First-principles data

TiNbS4 (space group C2/m) was studied in r2SCAN+rVV10, where its net spin moment equals 0.0 μB/atom. Sn<sub>2</sub>ZnCo (space group P-3m1) was studied in r2SCAN, where its formation energy per atom equals 0.1 eV per atom. Within r2SCAN, Zn<sub>4</sub>Y<sub>3</sub>CsTe<sub>2</sub> (space group R3m) is found to have a volume per atom of 28 Å3/atom. FeMnTeO<sub>6</sub> (space group Pc) was studied in r2SCAN+U, where its net spin moment equals 0.1 μB/atom. Tl (space group P63/mmc) (at 0.5 GPa) was studied in PBE, where its volume per atom equals 31 Å3/atom. Measurements on Tl (P63/mmc) at ambient pressure find a volume of 28.57 Å³/atom (297 K, diffraction). Within r2SCAN+rVV10, ZrNBr (space group P4/nmm) (remark: without LO-TO splitting) is found to have a highest-frequency Γ mode without LO–TO splitting of 707 cm⁻¹. Within r2SCAN+rVV10, PbRb<sub>2</sub>Sb<sub>4</sub>Te<sub>8</sub> (space group P2/m) is found to have a minimum optical vibrational frequency of 28 cm⁻¹ and a max. Gamma-point phonon frequency (incl. LO/TO splitting) of 165 cm⁻¹. A free-standing 2D crystal of ordered GaTe<sub>0.5</sub>Se<sub>0.5</sub> (space group R3m) (number of layers: 1) was studied in HSE06@PBE (remark: doubtful), where its surface ionisation energy equals 5.5 eV. H<sub>i</sub> in PbSb2O6-type strontium metaantimonate was studied in the study of a defect (r2SCAN, against HSE06's band edges), where its mid-gap defect formation energy in the most favourable chemical-potential limit equals -0.12 eV. strontium zinc oxide (space group Pnma) was studied in r2SCAN, where its formation energy per atom equals -2.3 eV per atom. Neutral V<sub>Si</sub> (next to 1 Co, 3 Ni and 6 Si) in NiCoTiSi<sub>6</sub> (space group P3m1) (36 atoms per supercell) was studied in PBEsol, where its average outward displacement of the defect's nearest neighbors equals -0.016 angstrom and its maximum change in position of a host atom equals 0.073 angstrom. Within PBE, In<sub>6</sub>Te<sub>5</sub>Se<sub>4</sub> (space group P31m) is found to have a mass per unit volume of 5.35 g/cm^3, an E<sub>compound</sub> − E<sub>competing</sub> phases of 32 meV/atom and an energy of cohesion of 2.82 eV per atom. Hf<sub>2</sub>ZrPb<sub>3</sub>O<sub>9</sub> (space group Amm2) was studied in PBEsol, where its theoretical bandgap energy equals 2.6 eV. Within optB88-vdW, a sheet of SbBr3 (space group C2/m) (1 layer) is found to have a cleaving energy of 0.3 J/m². TaRuAg<sub>2</sub>O<sub>6</sub> (space group P2<sub>1</sub>/c) was studied in r2SCAN, where its largest atomic magnetic moment equals 1.33 μ_B, its μ_0M_s equals 0.00 T, its magnitude of the spin polarisation P at the Fermi energy equals 0.0 % and its energy of the lowest non-ferromagnetic order relative to the ferromagnetic state equals -122 meV per magnetic atom. Within HSE06, KInCl4 (space group I41/a) is found to have a theoretical bandgap energy of 5.0 eV. Within r2SCAN+D4, gold monoiodide (space group I4<sub>1</sub>/amd) is found to have an electron band mass of 0.25 m0. Within r2SCAN+rVV10, Cu<sub>2</sub>Ca<sub>3</sub>NaO<sub>6</sub> (space group Cm) is found to have a net spin moment of 0.0 μB/atom. caesium selenide (space group Fm-3m) was studied in HSE06, where its net spin moment equals 0.0 μB/atom. Within PBE+D3(BJ)+SOC, InNaSe<sub>2</sub> (space group R-3m) is found to have a theoretical bandgap energy of 1.1 eV. cubic AlLiK<sub>2</sub>F<sub>6</sub> (space group Fm-3m) was studied in r2SCAN+rVV10, where its mass per unit volume equals 3.21 g/cm^3, its E<sub>compound</sub> − E<sub>competing</sub> phases equals -40 meV/atom and its energy of cohesion equals 4.79 eV per atom. Experimentally, AlLiK2F6 (high-temperature form, P3m1) has a density of 2.996 g/cm³ (single crystal, directly measured density). Within PET-OMat-S (machine-learned potential), MoTiN (space group I4<sub>1</sub>md) is found to have a volume per atom of 12 Å3/atom. Within PBE+D3(BJ), a sheet of GaTeCl (space group Pnnm) (1 layer) is found to have a cleaving energy of 0.3 J/m². chalcopyrite AgGaSe2 (space group I-42d) was studied in r2SCAN+D4, where its electron DOS mass equals 0.11 m0, its minimum CB to CB+1 separation ΔE<sub>min</sub> around the CBM equals 1.80 eV, its minimum directional electron effective mass equals 0.10 m0, its electron effective mass in the heaviest direction equals 0.12 m0, its vertical energy gap from the conduction band edge to the next band up equals 1.88 eV and its DOS effective mass m<sub>d</sub>* for holes equals 0.67 m0.